Calculated properties

We ran r²SCAN with HSE06 band edges on Mg on Si's site in alpha-Si3N4 (P31c) (site 6c at 0.09 0.83 0.29) (remark: further charges may be stable) and found that its zero-phonon line energy E_ZPL for capture of an electron by the defect with charge -1 is 4.23 eV, its structural relaxation energy after a defect of charge -1 captures an electron is 0.80 eV, its average phonon energy ⟨ħω⟩ for electron trapping at a defect of charge -1 is 94 meV, its lower-bound estimate of the Huang–Rhys parameter S for electron trapping in charge state -1 is 8.5, its classical barrier height Eb for radiationless electron capture at defect charge -1 is 3.64 eV and its emission peak energy for radiative electron capture in charge state -1 is 3.42 eV.
We ran HSE06 on Cl incorporated on the O sublattice (Cl_O) in FNaO₄PY (C2/m) (lattice site 4i, frac. coords [0.24, 0, 0.99]) and found that its (+/-) charge transition level above the VBM is 4.89 eV and its (+/-) charge transition level below the CBM is 2.63 eV.
We ran r2SCAN on FLa₂O₅Sb (P2₁/c) and found that its 44 component of the elastic stiffness tensor in Voigt notation is 57.2 GPa, its 55 component of the elastic stiffness tensor in Voigt notation is 43.3 GPa, its 66 component of the elastic stiffness tensor in Voigt notation is 67.5 GPa, its 15 component of the elastic stiffness tensor in Voigt notation is 13.1 GPa, its 25 component of the elastic stiffness tensor in Voigt notation is -9.2 GPa and its 35 component of the elastic stiffness tensor in Voigt notation is 10.9 GPa.
When PdTe₄ (Pmna) is calculated with r²SCAN+rVV10, the 55 component of the elastic stiffness tensor in Voigt notation is 35.2 GPa and the 66 component of the elastic stiffness tensor in Voigt notation is 8.7 GPa.
We ran r2SCAN on chalcopyrite silver selenogallate(101) surface (top layer Ag, then Se, from the bulk band edges) and found that its surface ionization energy is 5.46 eV.
We ran r2SCAN on PTiV (Pnma) and found that its occupation n_3d per Ti atom is 3.1, its centre of gravity of the occupied Ti 3d states with respect to the Fermi energy is -2.27 eV, its occupation n_3d per V atom is 4.1, its centre of gravity of the occupied V 3d states with respect to the Fermi energy is -2.11 eV, its occupation n_3p per P atom is 3.8 and its centre of gravity of the occupied P 3p states with respect to the Fermi energy is -4.86 eV.
We ran r2SCAN on Bi₂PPt₆ (C2/m) and found that its computed band gap including spin-orbit coupling is 0.00 eV.
When Ag2CuAsO4 (P1) is calculated with r2SCAN (remark: signs depend on the cell's orientation), the lattice contribution to the linear electro-optic coefficient r11 is -6.31 pm/V, the lattice contribution to the linear electro-optic coefficient r53 is -3.34 pm/V, the lattice contribution to the linear electro-optic coefficient r62 is -0.57 pm/V, the lattice contribution to the linear electro-optic coefficient r31 is -8.30 pm/V, the lattice contribution to the linear electro-optic coefficient r22 is 5.54 pm/V and the lattice contribution to the linear electro-optic coefficient r42 is 0.95 pm/V.
We ran r²SCAN+rVV10 shifted to the HSE06 gap on CoAu₂(CN)₈·8H₂O (P1̄) and found that its direct absorption onset at α = 1 μm⁻¹ is 4.41 eV, its computed onset–gap separation (E_onset − E_gap) is 0.37 eV, its direct absorption onset at α = 10 μm⁻¹ is 6.49 eV, its optical absorption coefficient for vertical transitions at a wavelength of 589 nm is 0.00 per μm and its ideal solar conversion efficiency of a 0.5 micron thick PV cell without phonon-assisted absorption is 0.0 %.
We ran r2SCAN on O₁₂YZr₅ (P1) and found that its convex hull distance ΔE_hull is 87 meV per atom, its cohesive energy (E_coh) is 7.29 eV atom⁻¹ and its density is 5.77 g/cc.
We ran HSE06 on Gd incorporated on the Ba sublattice (Gd_Ba) in scheelite-type barium tungsten oxide (I4₁/a) (25% Gd doping) (remark: doubtful: the cell isn't fully relaxed) and found that its computed max. energy gap near EF is 3.689 eV, its computed HOMO-LUMO gap is 1.365 eV, its total spin magnetic moment of the cell is 6 Bohr magnetons and its max. atomic spin moment ms is 6.949 Bohr magnetons.
We ran r2SCAN on niobium(V) oxynitride (P1) and found that its 45 component of the elastic stiffness tensor in Voigt notation is 2.5 GPa, its 46 component of the elastic stiffness tensor in Voigt notation is -2.2 GPa and its 56 component of the elastic stiffness tensor in Voigt notation is 1.8 GPa.
We ran r²SCAN shifted to the HSE06 gap on PZT 60/40 (Cmm2) and found that its index of refraction for a-polarized light (589 nm) is 2.40, its refractive index along the b axis at 589 nm is 2.40 and its refractive index at 589 nm for light polarized along c is 2.39. In experiments on PbZr0.6Ti0.4O3 (alloy, R3m), the refractive index is 2.45 (film, at 800 nm, ellipsometry).
We ran r2SCAN on Mn6NiPt (P4/mmm) and found that its real permittivity ε′ at 633 nm is 7.3 and its imaginary part of the dielectric constant at a wavelength of 633 nm is 21.
When Hf₂InN (P6₃/mmc) is calculated with LDA, the average DOS within approximately ±0.2 eV of the Fermi level is 0.361 states/eV per atom.
We ran r2SCAN on Pd8Au2In (C2/m) and found that its formation energy from the elements is -0.24 eV atom⁻¹.